First-principles data

GGA-PBE run on YNiSb [F-43m] finished: theoretical band gap Eg = 0.32 eV
r2SCAN+rVV10 run on NaBa2ReO6 [Fm-3m] finished: theoretical band gap Eg = 2.35 eV
GW (G0W0@PBEsol) run on wurtzite boron nitride, -0.8% (11-20) biaxial strain finished: theoretical band gap Eg = 6.68 eV; vs measured: unstrained BN (hexagonal, P63/mmc): band gap 6.4 eV (approximate)
GW (G0W0@PBE) run on barium carbonate (BaCO3) [R3m], uniaxial ε_[0001] = +4.5%, ε⊥ = 0 finished: theoretical band gap Eg = 6.72 eV
r2SCANh run on ordered CaGe0.5Si0.5N2 [Cm] finished: theoretical band gap Eg = 3.12 eV
HSE06@PBE run on ordered Mg0.5Cd0.5S [P-4m2] finished: theoretical band gap Eg = 3.11 eV
r2SCAN meta-GGA run on ZrTi2C3 [P-3m1], (10-10) surface, 11.0 Å film finished: theoretical band gap Eg = 0.00 eV
GW (G0W0@r2SCAN) run on anatase titanium(IV) oxide [I41/amd], start: r²SCAN finished: theoretical band gap Eg = 3.68 eV; vs measured: band gap 3.2 eV (anatase)
HSE06@PBE run on Li2LuCl5 [I4/m] finished: theoretical band gap Eg = 6.41 eV
HSE06 hybrid DFT run on caesium auride (CsAu) [Pm-3m], +1% (001) biaxial strain finished: theoretical band gap Eg = 1.02 eV; vs measured: unstrained CsAu (Pm-3m): optical gap 2.5 eV (strong excitonic absorption threshold, weaker absorption at lower energies, optical absorption)
DD-r2SCANH with spin-orbit coupling run on caesium hexafluorogermanate (Cs2GeF6) [Fm-3m] finished: theoretical band gap Eg = 12.70 eV
HSE06 hybrid DFT run on Mg2In2S5 [P-3m1] finished: theoretical band gap Eg = 2.09 eV
HSE06+D3 run on symclosene (C3O3N3Cl3) [C2/c] finished: theoretical band gap Eg = 5.03 eV
HSE06 hybrid DFT run on Na2ZrSe3 [C2/m] finished: theoretical band gap Eg = 2.08 eV
HSE06 hybrid DFT run on 1T-zirconium disulphide [P-3m1] finished: theoretical band gap Eg = 1.88 eV; vs measured: band gap 1.68 eV (C6, indirect)
DD-r2SCANH run on LiCa2C3H [P4/mbm] finished: theoretical band gap Eg = 2.38 eV
r2SCAN meta-GGA run on ordered ZnS0.25Se0.25Te0.5 [P3m1] finished: theoretical band gap Eg = 0.82 eV
r2SCAN+D3(BJ) run on SrGa4 [I4/mmm] finished: theoretical band gap Eg = 0.00 eV
HSE06 hybrid DFT run on yttrium trichloride (YCl3) [C2/m] finished: theoretical band gap Eg = 5.92 eV
HSE06 hybrid DFT run on InBF4 [Pbcn] finished: theoretical band gap Eg = 5.32 eV
HSE06 hybrid DFT run on K2FeGaTe4 [I-42m] finished: theoretical band gap Eg = 1.66 eV
GW (G0W0@r2SCAN) run on RbCuC2 [P4/mmm], start: r²SCAN finished: theoretical band gap Eg = 3.27 eV
HSE06 hybrid DFT run on SnP2Se2S4 [P1] finished: theoretical band gap Eg = 1.63 eV
HSEsol run on BaAuSb [P63/mmc] finished: theoretical band gap Eg = 0.00 eV